{"compound": "film of Nb₅Se₄ (100) on Li₂CN₂ (101), coincidence cell 2", "method": "r2SCAN+rVV10", "remark": "this method failed a lab check: work of separation", "W_sep [J/m2]": 0.223}
{"compound": "SrGeO2S", "space_group": "Cmcm", "method": "DFT (r2SCAN)", "stiffness coefficient c11 [GPa]": 145, "stiffness coefficient c12 [GPa]": 27.9, "stiffness coefficient c13 [GPa]": 29.5, "stiffness coefficient c22 [GPa]": 64.3, "stiffness coefficient c23 [GPa]": 44.5, "stiffness coefficient c33 [GPa]": 244}
{"compound": "Ca2MgSn3Te6", "space_group": "C2/m", "method": "r2SCAN+rVV10 shifted to the HSE06 gap", "calculated absorption onset relative to the band gap [eV]": 0.74, "direct absorption edge (α = 10 μm⁻¹) [eV]": 2.03, "direct-transition absorption coefficient α(589 nm) [per μm]": 13, "ideal solar cell efficiency for a 0.5 μm thick absorber with direct absorption only [%]": 14.2}
{"compound": "Ni₆FeGe", "space_group": "P4/mmm, tetragonal", "method": "hybrid DFT (HSE06)", "calculated band gap [eV]": 0.0}
{"compound": "Y₄CaS₇", "space_group": "Cm, monoclinic", "method": "DFT (r2SCAN)", "n(Y 4d) per atom summed over filled states": 1.7, "n(S 3p) per atom summed over filled states": 4.9, "centroid of the occupied S 3p PDOS (E_VBM = 0) [eV]": -2.07}
{"compound": "Rh₃V", "space_group": "Pmmn, orthorhombic", "method": "DFT (r2SCAN)", "ħω_p (intraband, unscreened) [eV]": 4.21, "smallest eigenvalue of the unscreened plasma frequency tensor [eV]": 3.75, "lowest bulk plasmon energy [eV]": 10.03, "−ε1/ε2 at 633 nm": 0.05, "solar absorptivity of the opaque material [%]": 30, "T_lum (film thickness 10 nm) [%]": 6}
{"compound": "RuCeB₂", "space_group": "Pnma, orthorhombic", "method": "DFT (r2SCAN)", "stiffness coefficient c44 [GPa]": 136, "stiffness coefficient c55 [GPa]": 85.3, "stiffness coefficient c66 [GPa]": 115}
{"compound": "NbBiCa₂O₆", "space_group": "Cmc2₁, orthorhombic", "method": "DFT (r2SCAN)", "upper limit of the phonon spectrum [1/cm]": 844, "mean vibrational frequency [1/cm]": 316, "first-moment Debye temperature [K]": 606, "widest gap in the phonon density of states [1/cm]": 142, "energy of zero-point lattice vibrations [meV atom⁻¹]": 58.8, "specific isochoric heat capacity cv at T = 298 K [J/g·K]": 0.419}
{"compound": "Ga₄PdNiSr₂", "space_group": "Amm2, orthorhombic", "method": "DFT (r2SCAN)", "shear modulus of elasticity [GPa]": 30.5, "Young's modulus (Y) [GPa]": 78.5, "negative ratio of transverse to axial strain": 0.28, "theoretical density [g/cm³]": 6.13, "bulk modulus under hydrostatic loading [GPa]": 58.7, "universal anisotropic index": 0.67}
{"compound": "Cd₄Se₃S", "space_group": "Pmn2₁, orthorhombic", "system": "N_S center", "method": "r2SCAN+rVV10 with HSE06 band edges", "remark": "further charges may be stable", "(0/1−) CTL above the VBM [eV]": 0.45, "(0/1−) CTL below the CBM [eV]": 1.28}
{"compound": "hexagonal diamond silicon", "method": "SCC-DFTB (tight binding)", "remark": "without LO-TO splitting", "maximum zone-center phonon frequency (no LO-TO splitting) [1/cm]": 508, "lab value": "highest zone-centre phonon 516 cm⁻¹ (4-layer polytype, powder, Raman at room temperature)"}
{"compound": "Föppl-structure lithium peroxide", "system": "-1.5% biaxial strain parallel to (10-10)", "method": "DFT (r2SCAN)", "remark": "doubtful: two programs disagree under PBEsol", "me* [m₀]": 0.96}